BaY2O4 (space group Cmcm)
functional: DFT-r2SCAN
E_hull: 44 meV per atom
cohesive energy: 6.63 eV per atom
density ρ: 5.69 g/cm^3

orthorhombic NiCu4P2 (space group Cmcm, No. 63)
functional: r2SCAN+rVV10
density ρ: 7.03 g/cm^3
energy relative to the most stable decomposition products: 17 meV per atom
DOS at EF: 0.43 per eV per atom

TaNbW6 (space group Cmmm)
functional: DFT-HSE06
remark: without LO-TO splitting
top zone-centre optical mode: 262 1/cm

orthorhombic SrMgO2 (space group Pnma, No. 62), valence-band holes
functional: HSE06 + SOC
thermoelectric power (TEP) at 900 K with doping of 1e+18 per cubic centimetre: 829 μV/K
thermoelectric power (TEP) at 900 K with doping of 1e+19 per cubic centimetre: 631 μV/K
thermoelectric power (TEP) at 900 K with doping of 1e+20 per cubic centimetre: 432 μV/K
thermoelectric power (TEP) at 900 K with doping of 1e+21 per cubic centimetre: 235 μV/K

orthorhombic CaMg2ZnF8 (space group Cmmm, No. 65)
functional: DFT-r2SCAN
E_hull: 46 meV per atom
cohesive energy: 4.75 eV per atom
density ρ: 3.47 g/cm^3

Ca3Al2O6 (space group I4/mmm), holes
functional: r2SCAN + SOC
thermoelectric power (TEP) at 300 K with doping of 1e+18 per cubic centimetre: 549 μV/K
thermoelectric power (TEP) at 300 K with doping of 1e+19 per cubic centimetre: 351 μV/K
thermoelectric power (TEP) at 300 K with doping of 1e+20 per cubic centimetre: 155 μV/K
thermoelectric power (TEP) at 300 K with doping of 1e+21 per cubic centimetre: 45 μV/K

trigonal Nb4V3Mn11 (space group P-3m1, No. 164)
functional: DFT-PBEsol
calculated E_gap: 0.0 eV

orthorhombic CdAs2 (space group Pna21, No. 33), absolute temperature 600 K
functional: r2SCAN+rVV10
cubic-to-harmonic force ratio in percent at classical thermal displacements: 26
4ph percentage of the scattering rate of heat-carrying modes: 22
coherence contribution to lattice thermal conductivity in percent: 5

LaCF (space group C2/m)
functional: rev-vdW-DF2
magnetic moment: 0.0 Bohr magnetons per atom

amorphous Si0.3333O0.6667, selenium on the oxygen site (Se_O)
functional: DFT-HSE06
remark: this method missed its lab check; a learned potential made the glass; HSE06 spreads holes too much in silica; only 2 of 6 sites gave a value
standard deviation over sites of the vertical charge transition level above the VBM, charge +1 to +2: 1.00 eV

cubic Al5S8 (space group F-43m, No. 216)
functional: DFT-r2SCAN
CIELAB lightness L*: 43
CIELAB a*: -3
CIELAB b*: -7
colour coordinate C* (CIELAB): 8

triclinic C20H34N4O8Pd (space group P-1, No. 2)
functional: r2SCAN+rVV10
nearest-neighbour H–C distance: 1.09 Å
nearest-neighbour N–O distance: 1.23 Å
nearest-neighbour C–O distance: 1.26 Å
nearest-neighbour N–C distance: 1.33 Å
nearest-neighbour Pd–O distance: 2.01 Å

V2Sn (space group I4/mmm), at 9 GPa
functional: DFT-r2SCAN
ΔV/V0: -4.931 %

trigonal ZrAgB (space group P-3m1, No. 164)
functional: DFT-r2SCAN
mean Zr Bader volume: 14.4 Å^3
mean Ag Bader volume: 21.3 Å^3
mean B Bader volume: 9.6 Å^3

monoclinic BaGa2BiAs (space group P21/m, No. 11)
functional: r2SCAN+rVV10
cell volume per atom: 29 Å³ per atom

rhombohedral indium monoselenide (0001)/Ba4As2O(001) interface
functional: r2SCAN+rVV10 with HSE06 band edges
valence band offset of InSe with respect to Ba4As2O: -0.793 eV
conduction band offset of InSe with respect to Ba4As2O: -0.801 eV

rhombohedral HgZn3STe3 (space group R3m, No. 160), under biaxial strain of +0.75% in the (0001) plane
functional: PET-MAD-S 1.6 (machine-learned potential)
energy difference ΔE with respect to the unstrained lattice: 0.871 meV per atom
mean biaxial stress (tension positive): 0.647 GPa

MnCr2O8, sheet
functional: DFT-HSE06
EA: 6.9 eV

monoclinic Ag2W2O7 (space group C2/m, No. 12)
functional: r2SCAN shifted to the HSE06 gap
zero-frequency electronic refractive index: 2.08
optical dielectric constant: 4.35
n(589 nm): 2.18
long-wavelength refractive-index anisotropy: 0.174
birefringence at 589 nm: 0.216
Abbe number (νd): 14

YScZnGa (space group F-43m)
functional: DFT-r2SCAN
Ga 4s orbital occupancy per atom: 1.3
occupied Ga 4s band center relative to the Fermi level: -6.49 eV
Ga 4p orbital occupancy per atom: 2.7
occupied Ga 4p band center relative to the Fermi level: -2.09 eV

VCuZn (space group Cmme)
functional: DFT-r2SCAN
remark: metallic, and in good metals electrons carry most of the heat
ratio of bulk to shear moduli (K/G): 3.33
compressional wave velocity: 5.09 km s⁻¹
shear wave velocity: 2.36 km s⁻¹
Debye velocity: 2.66 km s⁻¹
ΘD: 338 K
lower limit of lattice thermal conductivity: 1.0 W/m·K

tetragonal Sc2ZrGaN (space group P4/mmm, No. 123)
functional: SCAN+rVV10
E_form: -1.2 eV per atom

Cs2InScS4 (space group P-3m1), on the lattice of Rb2InScS4
functional: DFT-HSE06
calculated E_gap: 2.8 eV

PtTe (space group P42/mmc)
functional: DFT-r2SCAN
calculated E_gap: 0.0 eV
lab value: PtTe (R-3m): band gap 0 eV (a metal, no gap)